Simulation summary

AcCuKO3 (space group C2/m, #12) by DFT-r2SCAN → mean-field ordering temperature 435 K, paramagnetic Curie temperature θp -329 K, magnon bandwidth W 450 meV, spin-wave velocity vsw (maximum) 270 km s⁻¹
InMnTe3Y (space group Cmcm, #63) by DFT-r2SCAN → mean-field ordering temperature 215 K, paramagnetic Curie temperature θp -287 K, magnon bandwidth W 27 meV, spin-wave velocity vsw (maximum) 18 km s⁻¹
Na2CaMnAl2(PO4)2(OH)2F4 (space group P-1) by r²SCAN+U → mean-field ordering temperature 5.4 K, paramagnetic Curie temperature θp -5.4 K, magnon bandwidth W 0.56 meV, spin-wave velocity vsw (maximum) 0.46 km s⁻¹, slowest magnon speed 0.02 km s⁻¹
CuO3Sr2 (space group Immm, #71) by DFT-r2SCAN → mean-field ordering temperature 467 K, paramagnetic Curie temperature θp -345 K, magnon bandwidth W 498 meV, spin-wave velocity vsw (maximum) 290 km s⁻¹
kröhnkite-type Na2Mn(SO4)2·2H2O by r²SCAN+U → mean-field ordering temperature 7.0 K, paramagnetic Curie temperature θp -7.1 K
O6PaRb6 (space group R-3, #148) by DFT-r2SCAN → mean-field ordering temperature 108 K, paramagnetic Curie temperature θp 108 K, magnon bandwidth W 581 meV
CrS4Sb (space group C2/m, #12) by DFT-r2SCAN → mean-field ordering temperature 241 K, paramagnetic Curie temperature θp -105 K, spin-wave velocity vsw (maximum) 29 km s⁻¹, slowest magnon speed 2.5 km s⁻¹
CoC2N4H2 (space group Pnnm) by DFT-r2SCAN → mean-field ordering temperature 44 K, paramagnetic Curie temperature θp 44 K, magnon bandwidth W 12 meV
CuMg30MnO32 (space group P4/mmm, #123) by DFT-r2SCAN → mean-field ordering temperature 375 K, paramagnetic Curie temperature θp -107 K, magnon bandwidth W 301 meV
Mg14NiO16Sr (space group P4/mmm, #123) by DFT-r2SCAN → mean-field ordering temperature 219 K, paramagnetic Curie temperature θp -207 K, magnon bandwidth W 60 meV, spin-wave velocity vsw (maximum) 39 km s⁻¹
MgO6Sr2Ta (space group Fm-3m, #225) by DFT-r2SCAN → mean-field ordering temperature 189 K, paramagnetic Curie temperature θp 189 K, magnon bandwidth W 957 meV
Cr5O10P2 (space group P-1, #2) by r²SCAN+U → mean-field ordering temperature 614 K, paramagnetic Curie temperature θp -379 K, magnon bandwidth W 78 meV, spin-wave velocity vsw (maximum) 7.8 km s⁻¹
CrFr2S2 (space group Ibam, #72) by DFT-r2SCAN → mean-field ordering temperature 662 K, paramagnetic Curie temperature θp -720 K, magnon bandwidth W 85 meV, spin-wave velocity vsw (maximum) 42 km s⁻¹
CoLa (space group R-3m, #166) by DFT-r2SCAN → mean-field ordering temperature 1990 K, paramagnetic Curie temperature θp 1990 K, magnon bandwidth W 980 meV
O7RhSr3Ti (space group I4mm, #107) by DFT-r2SCAN → mean-field ordering temperature 647 K, paramagnetic Curie temperature θp 647 K, magnon bandwidth W 707 meV
Cd2F9LiRb3 (space group P-3m1, #164) by DFT-r2SCAN → mean-field ordering temperature 211 K, paramagnetic Curie temperature θp 208 K, magnon bandwidth W 1580 meV
TiYZn2 (space group P4/mmm, #123) by DFT-r2SCAN → mean-field ordering temperature 144 K, magnon bandwidth W 140 meV, spin-wave velocity vsw (maximum) 45 km s⁻¹
Ti2MoMn3 (space group P4/mmm) by DFT-r2SCAN → mean-field ordering temperature 601 K, paramagnetic Curie temperature θp 558 K, magnon bandwidth W 399 meV
FeRbS2 (space group Immm, #71) by DFT-r2SCAN → mean-field ordering temperature 2070 K, paramagnetic Curie temperature θp -2460 K, magnon bandwidth W 247 meV, spin-wave velocity vsw (maximum) 100 km s⁻¹; vs experiment: FeRbS2 (C2/c): highest magnon energy 203 meV (roughly, at 4 K, by inelastic neutron scattering, on a powder)
SnTe8Ti4 (space group R-3m, #166) by DFT-r2SCAN → mean-field ordering temperature 288 K, paramagnetic Curie temperature θp 286 K, magnon bandwidth W 406 meV